First-principles data

Within r2SCAN+U, alpha-NiMoO4 (space group C2/m) is found to have a mass-specific isochoric heat capacity at 298 K of 0.507 J/(g K). Within r2SCAN meta-GGA, ZrCo$_2$Sn$_2$ (space group Pmmn, orthorhombic) is found to have an electric field gradient (EFG) V$_{zz}$ at zirconium nuclei of -6.00 ×10²¹ V/m², a quadrupole asymmetry parameter for zirconium of 0.89, a magnitude of e²qQ/h at the Zr site of 25.6 MHz and a maximum zirconium nuclear quadrupole resonance (NQR) frequency of 6.88 MHz. Hf$_3$Zr$_3$ZnBi$_2$ (space group P-62m, hexagonal) was studied in r2SCAN meta-GGA, where its C11 equals 201 GPa, its C12 equals 80.1 GPa, its C13 equals 74.6 GPa, its C33 equals 155 GPa and its C44 equals 72.0 GPa. Within MACE-MPA-0 (machine-learned potential), SrCO$_3$ (space group R3m, rhombohedral) is found to have a cell volume per atom of 14 A^3/atom. Experiment gives SrCO3 (Pnma) a volume of 12.84 Å³/atom (diffraction).